compound & space group & system & functional & remark & result & experiment \\
\hline
KPuMo2O8 & P-3m1 & - & r2SCAN shifted to the HSE06 gap & - & computed E_onset − E_g 0.15 eV; direct optical absorption onset E_onset at 10 μm⁻¹ 2.97 eV; linear absorption coefficient (direct transitions, 589 nm) 0.00 per μm; photovoltaic efficiency limit of a 0.5 μm film from direct optical transitions 8.2 % & - \\
ordered YSb0.8P0.2 & #139 & - & r2SCAN+rVV10 & - & small-sphere absorption in water over the 400–700 nm range 12 μm²/μm³; small-sphere absorption in water over the 700–1350 nm range 4.7 μm²/μm³ & - \\
calcium scandate (CaSc2O4) & #227 & - & DD-r2SCANH+SOC & - & computed bandgap 6.85 eV & - \\
2H-barium nickelate & - & +2% biaxial strain parallel to (11-20) & HSE06 & - & atomic volume 13.6 Å³ per atom & unstrained BaNiO3 (P63/mmc): volume 13.20 Å³/atom (diffraction) \\
alpha-Ga4GeO8 & C2/m & interstitial O & HSE06 & - & zero-phonon transition energy for electron capture by the q = +1 defect 2.77 eV; lattice relaxation energy for electron capture by the +1 charge state 2.17 eV & - \\
AgV3O8 & P21/m & (100) surface, ending in O over V & r2SCAN & - & surface energy 0.52 J/m^2 & - \\
scheelite-type strontium molybdate & #88 & - & r2SCAN & - & mean κ_lat (T = 300 K) 3.720 W m-1 K-1; 300 K lattice thermal conductivity (LTC) transverse to the c axis 3.958 W m-1 K-1; lattice thermal conductivity κ_L along c at 300 K 3.244 W m-1 K-1; directionally averaged lattice thermal conductivity at 300 K without isotope scattering 3.770 W m-1 K-1 & thermal conductivity 4 W/(m K) (tetragonal, single crystal, along a, 300 K), thermal conductivity 4.04 W/(m K) (in the basal plane, 295 K, quoted from Flournoy and Brixner 1965), thermal conductivity 4.2 W/(m K) (tetragonal, single crystal, along c, 300 K) \\
Rb2PdI2Br4 & #139 & hole carriers & HSE06 + SOC & - & maximum S²σ/τ at 300 K for abs(S) ≥ 100 μV/K 9.1 ×10¹⁰ W/(m K² s) & - \\
PaPtBe & #194 & - & r2SCAN & - & color coordinate L* 78; a* (CIELAB colour) 2; b* coordinate in CIELAB colour space 3; C*_ab 3 & - \\
RuBe4 & #63 & (100) face & PBEsol & - & surface energy 2.59 J/m^2 & - \\
Fr2NiP2 & Cmcm & - & r2SCAN+rVV10 shifted to the HSE06 gap & - & a-axis refractive index at 589 nm 2.85; refractive index n along [010] at λ = 589 nm 3.14; index of refraction along c at a wavelength of 589 nm 3.77 & - \\
Pr4(SeO3)2(SeO4)F6 & C2/c & - & r2SCAN & - & F 2p orbital occupancy per atom 5.5; occupied F 2p band center relative to the valence band maximum -3.11 eV & - \\
Ca6In5Al & Cmmm & - & r2SCAN & - & average Bader charge of Ca 1.30 e; average Bader charge of In -1.31 e; average Bader charge of Al -1.27 e & - \\
Nb3S5Se & #156 & - & r2SCAN+rVV10 & - & near-Fermi-level density of states (DOS, window half-width ≈ 0.2 eV) 0.915 states/eV per atom & - \\
Na4MgSi2Se6 & C2 & - & r2SCAN & - & pressure coefficient dω/dp of the highest optical phonon 6.8 cm-1/GPa; mode Grüneisen parameter of the highest-frequency phonon 0.40; minimum Grüneisen coefficient of vibrational modes with wavenumbers of at least 50 cm-1 0.33; K_0 31 GPa & - \\
ordered Cd0.875Zn0.125Te & #216 & Te diffusing interstitially, path: the easiest & HSE06 on a learned potential's paths & - & migration barrier E_m 0.34 eV & - \\
Sc5RuGa4 & #123 & - & r2SCAN & metallic, and in good metals electrons carry most of the heat & K/G 2.11; longitudinal acoustic velocity 5.29 km s⁻¹; transverse sound velocity 2.85 km s⁻¹; mean acoustic wave velocity 3.18 km s⁻¹; Debye characteristic temperature 360 K; minimum phonon thermal conductivity 0.88 W m-1 K-1 & - \\
Ba3Au3Zn & #12 & - & r2SCAN & - & bulk modulus 34 GPa & - \\
Ba2TmNbO6 & #225 & v(O), in the growth limit that most favours this defect & r2SCAN with HSE06 band edges & further charges may be stable & formation energy at the VBM for charge state +2 -5.98 eV; formation energy at the VBM for charge state +1 -2.62 eV; formation energy at the VBM for charge state 0 1.52 eV & - \\
Mg2Co3P & P63/mmc & - & r2SCAN + SOC & - & local orbital moment on Co for spin quantisation along the c axis 0.072 μB; m_orb(Co) for M ∥ a 0.056 μB & - \\
Hf2NbIn & #63 & - & PBEsol & - & atomic volume 20.0 Å³ per atom & - \\
lammerite-β (copper(II) arsenate) & #14 & - & r2SCAN & - & distance to the convex hull 6 meV per atom; cohesive energy (E_coh) 4.16 eV per atom; mass density 5.03 g/cc & Cu3(AsO4)2 (lammerite, P21/c): density 5.263 g/cm³ (X-ray density from cell) \\
ZrTaS4 & #10 & - & r2SCAN+rVV10 & - & elastic shear modulus 30.9 GPa; tensile modulus 75.0 GPa; Poisson's ratio (μ) 0.21; mass density 5.29 g/cc; bulk modulus B 34.1 GPa; Ranganathan–Ostoja-Starzewski anisotropy index 4.5 & - \\
V3Mn2Ru & #123 & (001) face, top layer V, then Mn, V and Mn and, on the other side, top layer Ru, then V & r2SCAN & - & mean surface excess energy per unit area 2.72 J/m^2; average isotropic surface stress (positive = tensile) 2.1 N/m & - \\
erbium aluminate (ErAlO3) & #167 & - & PBEsol & - & max. atomic spin moment m_s 2.831 μB & - \\
ordered Zr0.25Ti0.25Hf0.5O2 & #71 & - & LDA+U & - & computed smallest valence-to-conduction band gap at the same k-point 2.853 eV & - \\
Ge13C & #44 & - & PET-OMAD-S (machine-learned potential) & - & atomic volume 20.9 Å³ per atom & - \\
Magnéli phase V5O9 & - & - & HSE06+D3 & - & computed direct gap E_g^dir 1.49 eV & band gap 0.2 eV \\
wurtzite InN & P63mc & N vacancy & HSE06 & further charges may be stable & (+/0) defect level above the top of the valence band 0.67 eV; (+/0) defect level below the bottom of the conduction band 0.00 eV & - \\
Ca6IrAu & P-31c & 193Ir Mössbauer spectrum & r2SCAN & - & δ_IS (Ir, rel. to Ir metal) 2.88 mm/s & - \\
Sr2Zn5Si3 & P4mm & (103) surface & r2SCAN & - & surface energy 0.92 J/m^2 & - \\
C6H6F4N4O8 & #14 & - & r2SCAN+rVV10 & - & average Bader charge of C 1.29 e; average Bader charge of H 0.28 e; average Bader charge of O -0.82 e; average Bader charge of N -0.04 e; average Bader charge of F -0.67 e & - \\